DFT results

## monoclinic C₁₁H₁₃FO₄ (space group C2)
r2SCAN+rVV10 shifted to the HSE06 gap results
refractive index n (λ → ∞): 1.67
optical permittivity ε_opt: 2.80
index of refraction at 589 nm: 1.70
long-wavelength birefringence: 0.092
birefringence at 589 nm: 0.101
Abbe number V_d: 34

## triclinic Zr₉LaO₂₀ (space group P1)
r2SCAN shifted to the HSE06 gap results
refractive index n (λ → ∞): 2.18
optical permittivity ε_opt: 4.74
index of refraction at 589 nm: 2.28
long-wavelength birefringence: 0.170
birefringence at 589 nm: 0.288
direct optical absorption onset E_onset at 1 μm⁻¹: 2.37 eV

## tetragonal InOF (space group P4₁2₁2)
r2SCAN shifted to the HSE06 gap results
refractive index n (λ → ∞): 1.75
optical permittivity ε_opt: 3.07
index of refraction at 589 nm: 1.78
long-wavelength birefringence: 0.064
birefringence at 589 nm: 0.062
Abbe number V_d: 30

## orthorhombic Al₂FeO₄ (space group Imma)
r2SCAN+U shifted to the HSE06 gap results
refractive index n (λ → ∞): 1.82
optical permittivity ε_opt: 3.32
index of refraction at 589 nm: 1.85
long-wavelength birefringence: 0.012
birefringence at 589 nm: 0.013
Abbe number V_d: 45
experiment: Al2FeO4 (hercynite, Fd-3m): refractive index = 1.835 (at 589 nm)

## triclinic PuInKCl₅ (space group P1̄)
r2SCAN+rVV10 shifted to the HSE06 gap results
refractive index n (λ → ∞): 1.74
optical permittivity ε_opt: 3.04
index of refraction at 589 nm: 1.77
long-wavelength birefringence: 0.021
birefringence at 589 nm: 0.021
Abbe number V_d: 35

## monoclinic NbS₃ (space group P2₁/c)
r2SCAN+rVV10 shifted to the HSE06 gap results
refractive index n (λ → ∞): 3.11
optical permittivity ε_opt: 9.67
index of refraction at 589 nm: 3.44
long-wavelength birefringence: 0.487
birefringence at 589 nm: 1.092
direct optical absorption onset E_onset at 1 μm⁻¹: 1.40 eV

## BaGdAuS3 (space group Cmcm)
r2SCAN shifted to the HSE06 gap results
refractive index n (λ → ∞): 2.55
optical permittivity ε_opt: 6.50
index of refraction at 589 nm: 2.74
long-wavelength birefringence: 0.077
birefringence at 589 nm: 0.098
direct optical absorption onset E_onset at 1 μm⁻¹: 2.76 eV

## ZnMnIn2Br6 (space group P1)
r2SCAN+U+rVV10 shifted to the HSE06 gap results
refractive index n (λ → ∞): 2.00
optical permittivity ε_opt: 4.01
index of refraction at 589 nm: 2.08
long-wavelength birefringence: 0.021
birefringence at 589 nm: 0.026
Abbe number V_d: 17

## β-InI₃O₉
r2SCAN+rVV10 shifted to the HSE06 gap results
refractive index n (λ → ∞): 2.03
optical permittivity ε_opt: 4.11
index of refraction at 589 nm: 2.08
long-wavelength birefringence: 0.075
birefringence at 589 nm: 0.086
Abbe number V_d: 27

## alpha-BiB₃O₆ (space group C2)
r2SCAN shifted to the HSE06 gap results
refractive index n (λ → ∞): 1.80
optical permittivity ε_opt: 3.25
index of refraction at 589 nm: 1.83
long-wavelength birefringence: 0.116
birefringence at 589 nm: 0.123
Abbe number V_d: 42
experiment: refractive index = 1.917 (single crystal, at 1064 nm, greatest principal value, 298 K), electronic permittivity = 2.9 (monoclinic, single crystal, along b, 300 K, polarized IR reflectivity)

## Cs3Li2Br3Cl2 (space group I4/mmm)
r2SCAN+rVV10 shifted to the HSE06 gap results
refractive index n (λ → ∞): 1.66
optical permittivity ε_opt: 2.76
index of refraction at 589 nm: 1.69
long-wavelength birefringence: 0.008
birefringence at 589 nm: 0.008
Abbe number V_d: 42

## Ag2CuTaTe4 (space group P-42m)
r2SCAN+rVV10 shifted to the HSE06 gap results
refractive index n (λ → ∞): 2.86
optical permittivity ε_opt: 8.17
index of refraction at 589 nm: 3.38
long-wavelength birefringence: 0.115
birefringence at 589 nm: 0.264
direct optical absorption onset E_onset at 1 μm⁻¹: 2.37 eV

## rhombohedral CH₃O₃PPb (space group R3̄)
r2SCAN+rVV10 shifted to the HSE06 gap results
refractive index n (λ → ∞): 1.70
optical permittivity ε_opt: 2.90
index of refraction at 589 nm: 1.73
long-wavelength birefringence: 0.026
birefringence at 589 nm: 0.028
Abbe number V_d: 37

## Sc2Te3 (space group P-31c)
r2SCAN shifted to the HSE06 gap + SOC results
refractive index n (λ → ∞): 3.39
optical permittivity ε_opt: 11.5
index of refraction at 589 nm: 3.81
long-wavelength birefringence: 0.049
birefringence at 589 nm: 0.877
direct optical absorption onset E_onset at 1 μm⁻¹: 0.79 eV

## monoclinic C₉H₁₀N₂ (space group P2₁)
r2SCAN+rVV10 shifted to the HSE06 gap results
refractive index n (λ → ∞): 1.74
optical permittivity ε_opt: 3.02
index of refraction at 589 nm: 1.77
long-wavelength birefringence: 0.127
birefringence at 589 nm: 0.142
Abbe number V_d: 31

## monoclinic C₇H₅ClO₃ (space group P2₁/c)
r2SCAN+rVV10 shifted to the HSE06 gap results
refractive index n (λ → ∞): 1.83
optical permittivity ε_opt: 3.33
index of refraction at 589 nm: 1.89
long-wavelength birefringence: 0.400
birefringence at 589 nm: 0.461
Abbe number V_d: 16

## triclinic Y[B(OH)₄](SO₄)·2H₂O (space group P1̄)
r2SCAN+rVV10 shifted to the HSE06 gap results
refractive index n (λ → ∞): 1.56
optical permittivity ε_opt: 2.43
index of refraction at 589 nm: 1.57
long-wavelength birefringence: 0.014
birefringence at 589 nm: 0.015
Abbe number V_d: 83

## monoclinic Ca₂Cs₂Si₃O₉ (space group Pc)
r2SCAN shifted to the HSE06 gap results
refractive index n (λ → ∞): 1.62
optical permittivity ε_opt: 2.62
index of refraction at 589 nm: 1.63
long-wavelength birefringence: 0.007
birefringence at 589 nm: 0.007
Abbe number V_d: 62

## monoclinic Fe₂Rb₄O₅ (space group C2/c)
r2SCAN+U shifted to the HSE06 gap results
refractive index n (λ → ∞): 1.76
optical permittivity ε_opt: 3.09
index of refraction at 589 nm: 1.80
long-wavelength birefringence: 0.114
birefringence at 589 nm: 0.137
Abbe number V_d: 22

## monoclinic CdCuKS₂ (space group P2/c)
r2SCAN+rVV10 shifted to the HSE06 gap results
refractive index n (λ → ∞): 2.16
optical permittivity ε_opt: 4.66
index of refraction at 589 nm: 2.26
long-wavelength birefringence: 0.050
birefringence at 589 nm: 0.069
Abbe number V_d: 16

## cubic Sc₅CuS₈ (space group F4̄3m)
r2SCAN shifted to the HSE06 gap results
refractive index n (λ → ∞): 2.58
optical permittivity ε_opt: 6.67
index of refraction at 589 nm: 2.90
direct optical absorption onset E_onset at 1 μm⁻¹: 2.17 eV
theoretical optical absorption onset relative to E_g: 0.07 eV
direct optical absorption onset E_onset at 10 μm⁻¹: 3.13 eV

## Mn2TiSnO6 (space group R3)
r2SCAN+U shifted to the HSE06 gap results
refractive index n (λ → ∞): 2.14
optical permittivity ε_opt: 4.58
index of refraction at 589 nm: 2.22
long-wavelength birefringence: 0.055
birefringence at 589 nm: 0.064
Abbe number V_d: 17

## cubic KSbO₃ (space group Fd3̄m)
r2SCAN shifted to the HSE06 gap results
refractive index n (λ → ∞): 1.79
optical permittivity ε_opt: 3.22
index of refraction at 589 nm: 1.83
Abbe number V_d: 31
direct optical absorption onset E_onset at 1 μm⁻¹: 3.89 eV
theoretical optical absorption onset relative to E_g: 0.75 eV

## monoclinic RhTlO₂ (space group P2₁/m)
r2SCAN+rVV10 shifted to the HSE06 gap results
refractive index n (λ → ∞): 3.18
optical permittivity ε_opt: 10.1
index of refraction at 589 nm: 3.83
long-wavelength birefringence: 0.481
birefringence at 589 nm: 0.850
direct optical absorption onset E_onset at 1 μm⁻¹: 1.41 eV